Q: What does r2SCAN meta-GGA give for magnesium sulfide (MgS) (R3m) (for T = 600 K)?
A: The lattice thermal conductivity along the a axis is 15 W/mK, the b-direction phonon thermal conductivity kph is 15 W/mK and the κL,c is 14 W/mK.

Q: What does r2SCAN meta-GGA give for PtSiS (Pca21) (for T = 300 K)?
A: The lattice thermal conductivity along the a axis is 38 W/mK, the b-direction phonon thermal conductivity kph is 26 W/mK and the κL,c is 41 W/mK.

Q: What does r2SCAN+rVV10 give for Hf2Se3S (Pmn21) (at 600 K)?
A: The lattice thermal conductivity κL is 3.4 W/mK, the isotope-pure lattice thermal conductivity (LTC) is 3.4 W/mK, the polycrystalline lattice thermal conductivity (100 nm grain size) is 2.3 W/mK, the lattice thermal diffusivity is 2.1 mm²/s, the CV/V is 1.64 MJ/(m³ K) and the heat-capacity-weighted anharmonic linewidth-to-frequency ratio in percent is 5.3.

Task: estimate the r2SCAN meta-GGA result for PrCuS2 (P21/c) (for T = 300 K).
Answer: lattice thermal conductivity along the a axis 1.1 W/mK, b-direction phonon thermal conductivity kph 1.3 W/mK and κL,c 1.2 W/mK

Task: estimate the r2SCAN meta-GGA result for BaZrGe2O7 (C2) (for T = 300 K).
Answer: lattice thermal conductivity κL 3.9 W/mK, isotope-pure lattice thermal conductivity (LTC) 3.9 W/mK, polycrystalline lattice thermal conductivity (100 nm grain size) 2.9 W/mK, lattice thermal diffusivity 1.8 mm²/s, CV/V 2.16 MJ/(m³ K) and heat-capacity-weighted anharmonic linewidth-to-frequency ratio in percent 2.0

Task: estimate the r2SCAN meta-GGA result for cubic spinel zinc germanate (for T = 600 K).
Answer: lattice thermal conductivity κL 5.1 W/mK, isotope-pure lattice thermal conductivity (LTC) 5.2 W/mK, polycrystalline lattice thermal conductivity (100 nm grain size) 3.8 W/mK, lattice thermal diffusivity 1.4 mm²/s, CV/V 3.73 MJ/(m³ K) and heat-capacity-weighted anharmonic linewidth-to-frequency ratio in percent 5.6

Task: estimate the r2SCAN+rVV10 result for K4CdP2 (R-3m) (for T = 300 K).
Answer: lattice thermal conductivity along the a axis 1.6 W/mK, b-direction phonon thermal conductivity kph 1.6 W/mK and κL,c 1.4 W/mK

Q: What does r2SCAN meta-GGA give for ordered Sn0.25Ge0.75O2 (Immm) (for T = 300 K)?
A: The lattice thermal conductivity along the a axis is 29 W/mK, the b-direction phonon thermal conductivity kph is 23 W/mK and the κL,c is 16 W/mK.

Task: estimate the r2SCAN+rVV10 result for BaP3 (P21/c) (for T = 300 K).
Answer: lattice thermal conductivity κL 1.8 W/mK, isotope-pure lattice thermal conductivity (LTC) 1.8 W/mK, polycrystalline lattice thermal conductivity (100 nm grain size) 1.3 W/mK, lattice thermal diffusivity 1.2 mm²/s, CV/V 1.47 MJ/(m³ K) and heat-capacity-weighted anharmonic linewidth-to-frequency ratio in percent 1.9

Task: estimate the r2SCAN meta-GGA result for HfZr2Ni4Sb4 (I-42m) (at 300 K).
Answer: lattice thermal conductivity along the a axis 7.8 W/mK, b-direction phonon thermal conductivity kph 7.8 W/mK and κL,c 8.0 W/mK

Task: estimate the r2SCAN+rVV10 result for 2H-tungsten disulfide (for T = 300 K).
Answer: lattice thermal conductivity along the a axis 200 W/mK, b-direction phonon thermal conductivity kph 200 W/mK and κL,c 3.9 W/mK
Measurements on WS2 (P63/mmc) find a thermal conductivity of 124 W/(m K) (in the basal plane, 295 K) and a thermal conductivity of 2.9 W/(m K) (along c, 295 K, frequency-domain thermoreflectance).

Q: What does r2SCAN meta-GGA give for Mg2(BO3)F (Pnma) (for T = 600 K)?
A: The lattice thermal conductivity along the a axis is 4.5 W/mK, the b-direction phonon thermal conductivity kph is 6.4 W/mK and the κL,c is 4.1 W/mK.

Task: estimate the r2SCAN+rVV10 result for Ag3TaTe4 (P-43m) (at 300 K).
Answer: lattice thermal conductivity κL 2.5 W/mK, isotope-pure lattice thermal conductivity (LTC) 2.5 W/mK, polycrystalline lattice thermal conductivity (100 nm grain size) 1.2 W/mK, lattice thermal diffusivity 2.0 mm²/s, CV/V 1.25 MJ/(m³ K) and heat-capacity-weighted anharmonic linewidth-to-frequency ratio in percent 2.1

Q: What does r2SCAN+U+rVV10 give for O1-nickel dioxide (for T = 600 K)?
A: The lattice thermal conductivity along the a axis is 180 W/mK, the b-direction phonon thermal conductivity kph is 180 W/mK and the κL,c is 2.6 W/mK.

Q: What does r2SCAN meta-GGA give for La3CuGeS7 (P63) (for T = 600 K)?
A: The lattice thermal conductivity κL is 1.3 W/mK, the isotope-pure lattice thermal conductivity (LTC) is 1.3 W/mK, the polycrystalline lattice thermal conductivity (100 nm grain size) is 0.98 W/mK, the lattice thermal diffusivity is 0.72 mm²/s, the CV/V is 1.77 MJ/(m³ K) and the heat-capacity-weighted anharmonic linewidth-to-frequency ratio in percent is 4.6.

Q: What does r2SCAN meta-GGA give for LaMnOSe2 (C2/m) (at 300 K) (remark: metallic, and in good metals electrons carry most of the heat; the lattice part leaves out scattering by electrons, so may be too high)?
A: The lattice thermal conductivity κL is 3.3 W/mK, the isotope-pure lattice thermal conductivity (LTC) is 3.3 W/mK, the polycrystalline lattice thermal conductivity (100 nm grain size) is 2.6 W/mK, the lattice thermal diffusivity is 1.7 mm²/s, the CV/V is 1.96 MJ/(m³ K) and the heat-capacity-weighted anharmonic linewidth-to-frequency ratio in percent is 2.2.

Task: estimate the r2SCAN meta-GGA result for Zn2InCr3S8 (R-3m) (for T = 300 K).
Answer: lattice thermal conductivity along the a axis 12 W/mK, b-direction phonon thermal conductivity kph 12 W/mK and κL,c 11 W/mK

Q: What does r2SCAN meta-GGA give for CaAl2O4 (P63) (at 300 K)?
A: The lattice thermal conductivity along the a axis is 2.5 W/mK, the b-direction phonon thermal conductivity kph is 2.5 W/mK and the κL,c is 2.6 W/mK.

Task: estimate the r2SCAN+U result for cobalt metastannate (CoSnO3) (R-3) (for T = 300 K).
Answer: lattice thermal conductivity κL 11 W/mK, isotope-pure lattice thermal conductivity (LTC) 11 W/mK, polycrystalline lattice thermal conductivity (100 nm grain size) 6.0 W/mK, lattice thermal diffusivity 4.0 mm²/s, CV/V 2.81 MJ/(m³ K) and heat-capacity-weighted anharmonic linewidth-to-frequency ratio in percent 1.6

Task: estimate the r2SCAN+rVV10 result for MnGeSe3 (R-3) (for T = 300 K) (remark: metallic, and in good metals electrons carry most of the heat; the lattice part leaves out scattering by electrons, so may be too high).
Answer: lattice thermal conductivity along the a axis 5.0 W/mK, b-direction phonon thermal conductivity kph 5.0 W/mK and κL,c 1.0 W/mK

Task: estimate the r2SCAN+U+rVV10 result for CsW3Br3Cl4 (P-31c) (for T = 300 K).
Answer: lattice thermal conductivity κL 0.29 W/mK, isotope-pure lattice thermal conductivity (LTC) 0.30 W/mK, polycrystalline lattice thermal conductivity (100 nm grain size) 0.27 W/mK, lattice thermal diffusivity 0.22 mm²/s, CV/V 1.33 MJ/(m³ K) and heat-capacity-weighted anharmonic linewidth-to-frequency ratio in percent 3.9

Task: estimate the r2SCAN meta-GGA result for CuZnRhF6 (P42nm) (for T = 300 K).
Answer: lattice thermal conductivity along the a axis 3.0 W/mK, b-direction phonon thermal conductivity kph 3.0 W/mK and κL,c 3.2 W/mK

Q: What does r2SCAN+rVV10 give for BaSr2S3 (Immm) (for T = 600 K)?
A: The lattice thermal conductivity along the a axis is 3.0 W/mK, the b-direction phonon thermal conductivity kph is 3.0 W/mK and the κL,c is 2.7 W/mK.

Task: estimate the r2SCAN meta-GGA result for BaInIO6 (P312) (for T = 600 K).
Answer: lattice thermal conductivity κL 2.1 W/mK, isotope-pure lattice thermal conductivity (LTC) 2.1 W/mK, polycrystalline lattice thermal conductivity (100 nm grain size) 1.8 W/mK, lattice thermal diffusivity 0.87 mm²/s, CV/V 2.37 MJ/(m³ K) and heat-capacity-weighted anharmonic linewidth-to-frequency ratio in percent 3.4